Simulation summary

PBEsol run on Be2PAt in I-42d (remark: doubtful) finished: static εr = 11.5
PBEsol run on ordered LiBa0.5Ca0.5P in P-3m1, trigonal finished: θD^el = 390.1 K
r2SCAN run on Nb6Ru5Pt in C2/m, monoclinic finished: interband imaginary permittivity ε″ at 0.5 eV = 91, interband imaginary permittivity ε″ at 0.75 eV = 48, interband imaginary permittivity ε″ at 1 eV = 42, interband imaginary permittivity ε″ at 1.25 eV = 41, interband imaginary permittivity ε″ at 1.5 eV = 40, interband imaginary permittivity ε″ at 2 eV = 39
mTASK run on HfMgTi2Sb2 in I4mm, tetragonal, in the HfMgTi2Bi2 lattice finished: calculated energy band gap = 0.00 eV
r²SCAN and HSE06 run on Na5Gd4Si4O16F in I-4, tetragonal finished: second-order elastic constant C16 = -4.1 GPa
r²SCAN+rVV10 run on C10H10N4 in P-1, triclinic finished: 2p-projected electron count per C site in the occupied bands = 2.7, centroid of the occupied C 2p PDOS (E_VBM = 0) = -5.22 eV, 1s-projected electron count per H site in the occupied bands = 0.7, centroid of the occupied H 1s PDOS (E_VBM = 0) = -5.35 eV, 2p-projected electron count per N site in the occupied bands = 3.5, centroid of the occupied N 2p PDOS (E_VBM = 0) = -3.78 eV
HSE06 run on NaLi2Co(CO3)(PO4) in P21 finished: largest magnitude of the magnetisation integrated over one Co-centred atomic sphere = 2.62 Bohr magnetons
r²SCAN+U+rVV10 run on HgTiCl3 in P-1, triclinic finished: Ti spin moment magnitude (with SOC) = 0.81 Bohr magnetons
r2SCAN run on FeB4 (iron tetraboride) in Pnnm, orthorhombic finished: mean coefficient of linear thermal expansion at 1000 K = 9.6 ppm/°C
r2SCAN run on Ba2PtTiO6 in Fm-3m finished: distance to the convex hull = 19 meV/atom, cohesion energy = 5.71 eV per atom, volumetric mass density = 7.91 g/cm³, spin-orbit-corrected formation energy per atom = -2.570 eV per atom
HSE06 run on GaAlO3 in R-3, rhombohedral finished: calculated energy band gap = 6.04 eV [measured: GaAlO3 (alloy, R-3c): band gap 6.45 eV (film, XPS energy-loss onset)]
PBEsol+U+SOC run on AmOCl (americium oxychloride) in P4/nmm, tetragonal finished: net spin moment = 1.86 Bohr magnetons per atom
PBEsol run on Hg2Mo2O7 in P2/c, monoclinic, Nb-for-Mo substitution, 1 in every 8 substituted finished: calculated electronic gap between occupied and empty levels = 0.000 eV
PET-OMat-S (machine-learned potential) run on Sc2PdPt in P4/mmm, tetragonal finished: modulus of rigidity (Hill average) = 38.60 GPa, Hill Young's modulus EH = 104.7 GPa, elastic constant C11 = 158.6 GPa, elastic constant C12 = 104.3 GPa, elastic constant C13 = 103.1 GPa, elastic constant C33 = 155.2 GPa
vdW-DF-cx run on K2FeGe3Se8 in P21 finished: unit-cell edge length a = 7.395 Å, unit-cell edge length b = 12.094 Å, length of lattice vector c = 17.475 Å, β = 95.82 degrees
r²SCAN with HSE06 band edges run on Bi3Ga5O12 in Ia-3d, interstitial H finished: transition level (+/−) above Ev = 3.15 eV, transition level (+/−) below Ec = 1.26 eV